{"compound": "Zn2SrAs2", "space_group": "P-3m1, no. 164", "method": "PET-OMAD-S (machine-learned potential)", "shear modulus (Hill average) [GPa]": 34.77, "Young's modulus (Hill average) [GPa]": 86.84, "elastic constant C11 [GPa]": 116.2, "elastic constant C12 [GPa]": 29.99, "elastic constant C13 [GPa]": 32.69, "elastic constant C33 [GPa]": 96.70}
{"compound": "Sb4Te3", "space_group": "R-3m, no. 166", "method": "HSE06 with spin-orbit coupling", "inversion energy by HSE06 (negative if inverted) [eV]": -1.12}
{"compound": "3R-WS2", "space_group": "R3m", "system": "sheet, 2 layers", "method": "LDA", "cleavage energy [J/m²]": 0.3}
{"compound": "CoO(OH)·H2O", "space_group": "P1, no. 1", "system": "non-spin-polarized", "method": "r2SCAN+rVV10", "theoretical band gap [eV]": 2.0}
{"compound": "Al2PtCl2", "space_group": "P-3m1, no. 164", "method": "r2SCAN+rVV10", "theoretical band gap [eV]": 0.0}
{"compound": "Sn2BiNaTe4", "space_group": "C2/m, no. 12", "method": "r2SCAN+rVV10", "static dielectric constant": 178}
{"compound": "CoTlS2", "space_group": "R-3m, no. 166", "method": "r²SCAN", "formation energy [eV per atom]": -0.4}
{"compound": "rock-salt CrN", "space_group": "Fm-3m", "system": "element: Cr", "method": "r2SCAN+U+V", "mean U by linear response in r2SCAN [eV]": 5.97, "mean V to the ligands by linear response in r2SCAN [eV]": 0.83}
{"compound": "Pt3VSe8", "space_group": "P-3m1, no. 164", "method": "PBE", "magnetic moment [μB per atom]": 0.1}
{"compound": "NiPt5Ge2Si", "space_group": "Pm, no. 6", "method": "MACE-MPA-0 (machine-learned potential)", "lowest optical phonon at the zone centre (negative if imaginary) [cm⁻¹]": 41.26}
{"compound": "In2Li3", "space_group": "R-3m, no. 166", "method": "r²SCAN", "density of states within about 0.2 eV of the Fermi level [states/eV per atom]": 0.202}
{"compound": "Sr3Mg2Cu2P4", "space_group": "P-3m1", "method": "PBE", "magnetic moment [μB per atom]": 0.0}
{"compound": "NbAuHg2F6", "space_group": "P-31m, no. 162", "method": "vdW-DF3-opt2", "magnetic moment [μB per atom]": 0.0}
{"compound": "CuAl2", "space_group": "I4/mcm, no. 140", "system": "P = 9 GPa", "method": "PBEsol", "density of states within about 0.2 eV of the Fermi level [states/eV per atom]": 0.317}
{"compound": "AlScN2", "space_group": "P4/mmm, no. 123", "method": "mBJ", "hole mass (harmonic mean over directions) [m_e]": 0.381}
{"compound": "YTaS6", "space_group": "Pm", "method": "r²SCAN", "remark": "doubtful: it includes the strain energy of another functional's geometry", "formation energy [eV per atom]": -1.2}
{"compound": "gallium antimonide", "method": "PBEsol on HSE06 bands+SOC", "electron mobility at 300 K (mean over directions) [cm²/(V s)]": 34230, "electron mobility at 300 K (along the stress) [cm²/(V s)]": 34230, "electron mobility at 300 K (across the stress, on average) [cm²/(V s)]": 34230, "hole mobility at 300 K (mean over directions) [cm²/(V s)]": 936.1, "hole mobility at 300 K (along the stress) [cm²/(V s)]": 936.1, "hole mobility at 300 K (across the stress, on average) [cm²/(V s)]": 936.1, "measured": "electron mobility 5000 cm²/(V s) (cubic, 300 K), hole mobility 1400 cm²/(V s) (cubic, 300 K)"}
{"compound": "Ga2PSb", "space_group": "P-4m2", "method": "LDA", "volume [Å³ per atom]": 24}
{"compound": "yttrium iodide", "space_group": "R-3, no. 148", "method": "r²SCAN", "electronic permittivity": 4.11}
{"compound": "cesium manganese iodide", "space_group": "P6_3/mmc, no. 194", "method": "r2SCAN+U+rVV10", "volume [Å³ per atom]": 40, "measured": "volume 40.42 Å³/atom (diffraction)"}
{"compound": "RuAl", "space_group": "P213", "method": "PBEsol", "remark": "without LO-TO splitting", "highest zone-center phonon [cm⁻¹]": 407}
{"compound": "K3RbCl4", "space_group": "Pm-3m, no. 221", "method": "r2SCAN+rVV10", "density [g/cm³]": 2.26, "energy above competing phases [meV/atom]": 10, "cohesive energy [eV/atom]": 3.38, "measured": "K0.75Rb0.25Cl (alloy, rock salt, Fm-3m): density 2.218 g/cm³ (300 K, X-ray density)"}
{"compound": "Co4Mn4K3As7", "space_group": "P4/mmm, no. 123", "method": "r²SCAN", "magnetic moment [μB per atom]": 0.1}
{"compound": "HfKSe2", "space_group": "P6_3/mmc, no. 194", "method": "r²SCAN", "formation energy [eV per atom]": -1.5}